formula; space group; method; result; experiment
intermetallic Ba₂Sn₃; Cmce; r2SCAN; "formation energy relative to the convex hull 88 meV atom⁻¹; atomisation energy per atom 3.44 eV atom⁻¹; N(E_F) 0.59 per eV per atom; unrenormalised electronic heat capacity coefficient 7.00 mJ/(mol K²); density 5.89 g/cm3; spin-orbit-corrected formation energy per atom -0.670 eV atom⁻¹"; -
YVGe (yttrium vanadium germanide); P4/nmm; r2SCAN; "formation energy relative to the convex hull 69 meV atom⁻¹; atomisation energy per atom 4.88 eV atom⁻¹; N(E_F) 0.39 per eV per atom; unrenormalised electronic heat capacity coefficient 2.79 mJ/(mol K²); density 6.05 g/cm3"; -
Zr12RhIn3; P4/mmm; r2SCAN; "formation energy relative to the convex hull 73 meV atom⁻¹; atomisation energy per atom 5.32 eV atom⁻¹; N(E_F) 1.03 per eV per atom; unrenormalised electronic heat capacity coefficient 38.7 mJ/(mol K²); density 7.36 g/cm3"; -
intermetallic Sr₂Pd₉Al₁₆; Immm; r2SCAN; "formation energy relative to the convex hull 3 meV atom⁻¹; atomisation energy per atom 4.37 eV atom⁻¹; N(E_F) 0.30 per eV per atom; unrenormalised electronic heat capacity coefficient 18.9 mJ/(mol K²); density 5.67 g/cm3"; -
MgPt3; I4/mmm; r2SCAN; "formation energy relative to the convex hull 26 meV atom⁻¹; atomisation energy per atom 5.29 eV atom⁻¹; N(E_F) 0.75 per eV per atom; unrenormalised electronic heat capacity coefficient 7.08 mJ/(mol K²); density 16.62 g/cm3; spin-orbit-corrected formation energy per atom -0.570 eV atom⁻¹"; MgPt3 (Pm-3m): formation enthalpy = -0.4612 eV/atom (powder, 298 K, solution calorimetry in tin)
SrRuGe₃ (strontium ruthenium germanide); P6₃/mmc; r2SCAN; "formation energy relative to the convex hull 59 meV atom⁻¹; atomisation energy per atom 4.37 eV atom⁻¹; N(E_F) 0.17 per eV per atom; unrenormalised electronic heat capacity coefficient 1.95 mJ/(mol K²); density 6.96 g/cm3"; -
Mn2FeGe; F-43m; r2SCAN; "formation energy relative to the convex hull 88 meV atom⁻¹; atomisation energy per atom 3.80 eV atom⁻¹; N(E_F) 0.59 per eV per atom; unrenormalised electronic heat capacity coefficient 5.52 mJ/(mol K²); density 7.68 g/cm3"; -
Cu₃Co₄ZrO₁₂ (copper cobalt zirconium oxide); Immm; r²SCAN+U; "formation energy relative to the convex hull 94 meV atom⁻¹; N(E_F) 0.07 per eV per atom; unrenormalised electronic heat capacity coefficient 3.6 mJ/(mol K²); density 6.62 g/cm3"; -
intermetallic LaY₂Mg₃; P4/mmm; r2SCAN; "formation energy relative to the convex hull 9 meV atom⁻¹; atomisation energy per atom 2.99 eV atom⁻¹; N(E_F) 1.27 per eV per atom; unrenormalised electronic heat capacity coefficient 17.94 mJ/(mol K²); density 3.72 g/cm3"; -
intermetallic NbCoRuIn; F-43m; r2SCAN; "formation energy relative to the convex hull 49 meV atom⁻¹; atomisation energy per atom 5.17 eV atom⁻¹; N(E_F) 0.42 per eV per atom; unrenormalised electronic heat capacity coefficient 3.96 mJ/(mol K²); density 9.90 g/cm3"; -
Hf2TaAl; P4/mmm; r2SCAN; "formation energy relative to the convex hull 90 meV atom⁻¹; atomisation energy per atom 6.24 eV atom⁻¹; N(E_F) 0.92 per eV per atom; unrenormalised electronic heat capacity coefficient 8.68 mJ/(mol K²); density 12.18 g/cm3; spin-orbit-corrected formation energy per atom -0.173 eV atom⁻¹"; -
intermetallic Mn₅Pd₆Ga; Immm; r2SCAN; "formation energy relative to the convex hull 19 meV atom⁻¹; atomisation energy per atom 4.18 eV atom⁻¹; N(E_F) 0.36 per eV per atom; unrenormalised electronic heat capacity coefficient 10.2 mJ/(mol K²); density 9.25 g/cm3"; -
CmCuZnP₂; P3m1; r2SCAN; "formation energy relative to the convex hull 0.0 meV atom⁻¹; atomisation energy per atom 4.03 eV atom⁻¹; N(E_F) 0.04 per eV per atom; unrenormalised electronic heat capacity coefficient 0.11 ×10⁻⁴ k_B/K per atom; density 8.02 g/cm3; M_tot 7 μB per formula unit"; -
CuCrTe4; P2/m; r²SCAN+rVV10; "formation energy relative to the convex hull 25 meV atom⁻¹; atomisation energy per atom 3.20 eV atom⁻¹; N(E_F) 0.26 per eV per atom; unrenormalised electronic heat capacity coefficient 3.72 mJ/(mol K²); density 6.62 g/cm3; spin-orbit-corrected formation energy per atom -0.211 eV atom⁻¹"; -
intermetallic La₁₂Ga₅Al; Immm; r2SCAN; "formation energy relative to the convex hull 51 meV atom⁻¹; atomisation energy per atom 4.03 eV atom⁻¹; N(E_F) 0.89 per eV per atom; unrenormalised electronic heat capacity coefficient 37.6 mJ/(mol K²); density 5.92 g/cm3"; -
Zr3PtO; Cmcm; r2SCAN; "formation energy relative to the convex hull 0.0 meV atom⁻¹; atomisation energy per atom 6.80 eV atom⁻¹; N(E_F) 0.52 per eV per atom; unrenormalised electronic heat capacity coefficient 6.15 mJ/(mol K²); density 9.44 g/cm3; spin-orbit-corrected formation energy per atom -1.685 eV atom⁻¹"; -
CaCoSi₂ (calcium cobalt silicide); Cmcm; r2SCAN; "formation energy relative to the convex hull 28 meV atom⁻¹; atomisation energy per atom 4.55 eV atom⁻¹; N(E_F) 0.35 per eV per atom; unrenormalised electronic heat capacity coefficient 3.28 mJ/(mol K²); density 3.93 g/cm3"; -
intermetallic NbMoCo; Fddd; r2SCAN; "formation energy relative to the convex hull 132 meV atom⁻¹; atomisation energy per atom 5.56 eV atom⁻¹; N(E_F) 1.11 per eV per atom; unrenormalised electronic heat capacity coefficient 7.83 mJ/(mol K²); density 9.39 g/cm3"; -
intermetallic Au₂AlSn₂; Cmc2₁; r2SCAN; "formation energy relative to the convex hull 83 meV atom⁻¹; atomisation energy per atom 3.54 eV atom⁻¹; N(E_F) 0.27 per eV per atom; unrenormalised electronic heat capacity coefficient 3.10 mJ/(mol K²); density 9.13 g/cm3; spin-orbit-corrected formation energy per atom -0.163 eV atom⁻¹"; -
intermetallic Hf₂RuPt; Cmcm; r2SCAN; "formation energy relative to the convex hull 52 meV atom⁻¹; atomisation energy per atom 7.17 eV atom⁻¹; N(E_F) 0.28 per eV per atom; unrenormalised electronic heat capacity coefficient 2.64 mJ/(mol K²); density 15.16 g/cm3; spin-orbit-corrected formation energy per atom -0.995 eV atom⁻¹"; -
Hf₄GeAs; P4/mcc; r2SCAN; "formation energy relative to the convex hull 19 meV atom⁻¹; atomisation energy per atom 6.16 eV atom⁻¹; N(E_F) 0.34 per eV per atom; unrenormalised electronic heat capacity coefficient 4.80 mJ/(mol K²); density 12.5 g/cm3; spin-orbit-corrected formation energy per atom -0.792 eV atom⁻¹"; -
intermetallic Y₄Pd₂Ag; R-3m; r2SCAN; "formation energy relative to the convex hull 81 meV atom⁻¹; atomisation energy per atom 4.48 eV atom⁻¹; N(E_F) 0.63 per eV per atom; unrenormalised electronic heat capacity coefficient 10.43 mJ/(mol K²); density 6.52 g/cm3"; -
Hf5AuZn4; P4/mmm; r2SCAN; "formation energy relative to the convex hull 60 meV atom⁻¹; atomisation energy per atom 4.37 eV atom⁻¹; N(E_F) 0.48 per eV per atom; unrenormalised electronic heat capacity coefficient 11.3 mJ/(mol K²); density 12.48 g/cm3; spin-orbit-corrected formation energy per atom -0.270 eV atom⁻¹"; -
Mg₂Ir₃Si (magnesium iridium silicide); R-3m; r2SCAN; "formation energy relative to the convex hull 85 meV atom⁻¹; atomisation energy per atom 5.44 eV atom⁻¹; N(E_F) 0.74 per eV per atom; unrenormalised electronic heat capacity coefficient 10.44 mJ/(mol K²); density 11.68 g/cm3; spin-orbit-corrected formation energy per atom -0.519 eV atom⁻¹"; -